CuAu2Te4 (space group C2/m) by r2SCAN → convex hull distance ΔE_hull 114 meV per atom, cohesive energy (E_coh) 2.81 eV/atom, Fermi-level density of states 0.46 per eV per atom, Sommerfeld parameter γ from the bare DOS at E_F 7.56 mJ/(mol K²), D_calc 9.40 g cm⁻³, energy of formation including the spin-orbit interaction 0.023 eV/atom
ScMn6In6 (space group Immm) by r2SCAN → convex hull distance ΔE_hull 21 meV per atom, cohesive energy (E_coh) 3.03 eV/atom, Fermi-level density of states 0.52 per eV per atom, Sommerfeld parameter γ from the bare DOS at E_F 16.0 mJ/(mol K²), D_calc 6.99 g cm⁻³
NpCd₁₁ (space group Pm-3m, cubic) by r2SCAN → convex hull distance ΔE_hull 0.0 meV per atom, cohesive energy (E_coh) 1.45 eV/atom, Fermi-level density of states 0.28 per eV per atom, Sommerfeld parameter γ from the bare DOS at E_F 7.9 mJ/(mol K²), D_calc 9.05 g cm⁻³
Ca₂Pd₄As₃ (space group I-4m2, tetragonal) by r2SCAN, harmonic → upper-to-lower edge frequency ratio of the lowest phonon band gap (r2SCAN, 1 if no gap) 1, vibrational zero-point energy at the r²SCAN level 26.4 meV per atom, r2SCAN phonon entropy S_ph(298 K) 344.7 J/(mol K)
TlPu₃Br₈ (space group R-3m, rhombohedral) by r2SCAN+U → convex hull distance ΔE_hull 44 meV per atom, Fermi-level density of states 0.59 per eV per atom, Sommerfeld parameter γ from the bare DOS at E_F 16.8 mJ/(mol K²), D_calc 4.99 g cm⁻³, electronic density of states N(E_F) with SO coupling 0.63 per eV per atom
BaPt2In2 (space group I4/mmm) by r2SCAN → convex hull distance ΔE_hull 71 meV per atom, cohesive energy (E_coh) 4.36 eV/atom, Fermi-level density of states 0.38 per eV per atom, Sommerfeld parameter γ from the bare DOS at E_F 4.45 mJ/(mol K²), D_calc 9.95 g cm⁻³, energy of formation including the spin-orbit interaction -0.681 eV/atom
amorphous Ge16Te42Se29S13 by r2SCAN+rVV10 (remark: a learned potential made the glass) → phonon entropy S_ph (T = 300 K) 5.26 k_B per atom, E_ZPE 25.5 meV per atom
Ca2PtIn3 (space group P63/mmc) by r2SCAN → convex hull distance ΔE_hull 79 meV per atom, cohesive energy (E_coh) 3.53 eV/atom, Fermi-level density of states 0.31 per eV per atom, Sommerfeld parameter γ from the bare DOS at E_F 4.32 mJ/(mol K²), D_calc 7.31 g cm⁻³, energy of formation including the spin-orbit interaction -0.684 eV/atom
BaRh2Ge2 (space group I4/mmm) by PBEsol+DMFT → Sommerfeld coefficient γ 3.140 mJ/(mol K²)
Sr₂InGaS₅ (space group Cmc2₁, orthorhombic) by r2SCAN → heat capacity at constant volume (50 K) 64.8 J/(mol K), heat capacity at constant volume (100 K) 133.2 J/(mol K), heat capacity at constant volume (200 K) 190.8 J/(mol K), heat capacity at constant volume (298 K) 207.9 J/(mol K), heat capacity at constant volume (600 K) 220.5 J/(mol K), heat capacity at constant volume (1000 K) 223.2 J/(mol K)
In₂PbTe (space group I-42d, tetragonal) by r2SCAN+rVV10, harmonic, at constant volume → harmonic heat capacity C_V at 298 K (r2SCAN) 97.6 J/(mol K)
MnPtZn (space group P-62m, hexagonal) by r2SCAN → convex hull distance ΔE_hull 29 meV per atom, cohesive energy (E_coh) 4.01 eV/atom, Fermi-level density of states 0.41 per eV per atom, Sommerfeld parameter γ from the bare DOS at E_F 2.91 mJ/(mol K²), D_calc 11.83 g cm⁻³, energy of formation including the spin-orbit interaction -0.537 eV/atom
Sc2NbZn (space group P4/mmm), -2.4% biaxial strain in the (100) plane by PBEsol+DMFT → Sommerfeld coefficient γ 9.632 mJ/(mol K²)
MoAl₂ (space group P6₄22, hexagonal) by PBEsol+DMFT → Sommerfeld coefficient γ 4.464 mJ/(mol K²)
BaCr2O4 (space group Pmmn) by r2SCAN+U → equilibrium volume at 300 K 13.62 Å³/atom, density at 300 K 5.32 g cm⁻³, static bulk modulus 128 GPa, 0 K bulk modulus 126 GPa, 300 K bulk modulus 124 GPa, C_p(300 K) 135.1 J/(mol K); vs experimental value: volume 13.37 Å³/atom (diffraction); BaCr2O4 (orthorhombic): density 4.9 g/cm³
La₂Ir₂In (space group C2/c, monoclinic) by r2SCAN → convex hull distance ΔE_hull 0.0 meV per atom, cohesive energy (E_coh) 5.69 eV/atom, Fermi-level density of states 0.58 per eV per atom, Sommerfeld parameter γ from the bare DOS at E_F 6.90 mJ/(mol K²), D_calc 10.82 g cm⁻³, energy of formation including the spin-orbit interaction -0.775 eV/atom
BiAuO₃ (space group Pbcm, orthorhombic) by r2SCAN → heat capacity at constant volume (50 K) 30.0 J/(mol K), heat capacity at constant volume (100 K) 55.0 J/(mol K), heat capacity at constant volume (200 K) 86.0 J/(mol K), heat capacity at constant volume (298 K) 102.0 J/(mol K), heat capacity at constant volume (600 K) 118.0 J/(mol K), heat capacity at constant volume (1000 K) 122.0 J/(mol K)
Ba₂Ge (space group Fm-3m, cubic) by r2SCAN → average linear CTE at 300 K 16.88 ppm/°C, Grüneisen constant γ at 300 K 1.179, molar heat capacity at constant pressure and 300 K 75.21 J/(mol K), S at 298.15 K 154.62 J/(mol K)
Sc3CoCu2 (space group P4/mmm), (101) surface, 9.0 Å film by PBEsol+DMFT → Sommerfeld coefficient γ 14.574 mJ/(mol K²)
C₁₃H₉CoNO₅ (space group C2/c, monoclinic) by r2SCAN+rVV10 → vibrational entropy S_vib at T = 50 K 38 J/(mol K), vibrational entropy S_vib at T = 100 K 99 J/(mol K), vibrational entropy S_vib at T = 200 K 212 J/(mol K), vibrational entropy S_vib at T = 298 K 310 J/(mol K), vibrational entropy S_vib at T = 600 K 577 J/(mol K), vibrational entropy S_vib at T = 1000 K 847 J/(mol K)
Cu₃In (space group P6₃/mmc, hexagonal) by r2SCAN, quasi-harmonic to first order, at constant pressure, with the electrons' part, if any → C_p(300 K) from r2SCAN 100.4 J/(mol K)
a-Ta₀.₅₂Ti₀.₂₁Nb₀.₀₇Te₀.₂O₂.₂₉₅ by r2SCAN+rVV10 (remark: a learned potential made the glass) → phonon entropy S_ph (T = 300 K) 2.44 k_B per atom, E_ZPE 70.6 meV per atom
CsCdAsO₄ (space group P2₁/m, monoclinic) by r2SCAN → heat capacity at constant volume (50 K) 49.0 J/(mol K), heat capacity at constant volume (100 K) 82.6 J/(mol K), heat capacity at constant volume (200 K) 119.0 J/(mol K), heat capacity at constant volume (298 K) 138.6 J/(mol K), heat capacity at constant volume (600 K) 162.4 J/(mol K), heat capacity at constant volume (1000 K) 170.1 J/(mol K)
Heusler PrAg₂In by r2SCAN with the coupling to phonons → electronic heat capacity coefficient calculated with r2SCAN, after any correction for spin-orbit interaction 4.71 mJ/(mol K²); vs experimental value: Sommerfeld coefficient 6500 mJ/(mol K²) (Cu2MnAl type)